Simulation summary

tetragonal H$_4$Na$_2$Pd (space group No. 139) / LAK (remark: doubtful: it includes the strain energy of another functional's geometry) / E$_{form}$: -0.34 eV atom⁻¹
Y2Ni2Te (space group P-6m2) / AM05 (remark: doubtful: it includes the strain energy of another functional's geometry) / E$_{form}$: -0.75 eV atom⁻¹
Ba4In2Te2Se5 (space group P4/mbm) / r2SCAN+rVV10 / E$_{form}$: -1.72 eV atom⁻¹
AuGa (space group I41/amd) / HSE06 (remark: doubtful: it includes the strain energy of another functional's geometry) / E$_{form}$: -0.06 eV atom⁻¹
Pb$_{0.364}$Mg$_{0.636}$S (space group No. 225), configurationally random alloy / r2SCAN+rVV10 / E$_{form}$: -1.24 eV atom⁻¹
orthorhombic FeO$_5$ScZn$_2$ (space group No. 58) / r2SCAN+U / E$_{form}$: -2.30 eV atom⁻¹
monoclinic BiITe (space group No. 12) / HSE06+D3(BJ) / E$_{form}$: -0.51 eV atom⁻¹ [measured: BiITe (P3m1): formation enthalpy = -82.58 kJ/mol (298 K, EMF data of Aliev and Babanly 2008)]
hexagonal Hf$_3$Si$_5$ (space group No. 187) / r²SCAN / E$_{form}$: -0.34 eV atom⁻¹
orthorhombic Sb$_2$Se$_3$ (space group No. 62) / BEEF-vdW / E$_{form}$: -0.27 eV atom⁻¹ [measured: formation enthalpy = -127.7 kJ/mol (298 K)]
cubic InNi$_2$Ti (space group No. 225) / r²SCAN / E$_{form}$: -0.37 eV atom⁻¹ [measured: formation enthalpy = -114 kJ/mol, or -0.2954 eV/atom (298 K, direct reaction calorimetry)]
monoclinic CHfPTa (space group No. 6) / r²SCAN / E$_{form}$: -1.07 eV atom⁻¹
Cd2HgZnS4 (space group Cm) / HSE06 / E$_{form}$: -0.65 eV atom⁻¹
tetragonal F$_6$IrLi$_2$ (space group No. 136) / r²SCAN / E$_{form}$: -2.40 eV atom⁻¹
orthorhombic In$_2$NiY (space group No. 63) / r²SCAN / E$_{form}$: -0.54 eV atom⁻¹
Mg8TiSn7N16 (space group Pmc21) / r²SCAN / E$_{form}$: -0.61 eV atom⁻¹
rhombohedral NiYZn$_4$ (space group No. 160) / WC / E$_{form}$: -0.27 eV atom⁻¹
orthorhombic LiN$_3$Zr$_2$ (space group No. 63) / HSE06 / E$_{form}$: -1.49 eV atom⁻¹
hexagonal Ga$_2$ZnZr$_6$ (space group No. 189) / r²SCAN / E$_{form}$: -0.37 eV atom⁻¹
Cd2InN (space group R-3m) / HSE06 / E$_{form}$: 0.46 eV atom⁻¹
orthorhombic B$_2$CMo$_3$N$_3$Zr$_3$ (space group No. 38) / r²SCAN / E$_{form}$: -1.11 eV atom⁻¹
monoclinic Mn$_4$Nb$_5$Pd (space group No. 12) / PBEsol / E$_{form}$: -0.06 eV atom⁻¹
tetragonal CaNiPb$_2$Rh (space group No. 119) / PBEsol / E$_{form}$: -0.12 eV atom⁻¹
triclinic Ho$_2$O$_{14}$S$_2$Te$_2$Zn (space group No. 2) / r²SCAN / E$_{form}$: -2.09 eV atom⁻¹
monoclinic Ag$_2$GeMgO$_4$ (space group No. 7) / r²SCAN / E$_{form}$: -1.49 eV atom⁻¹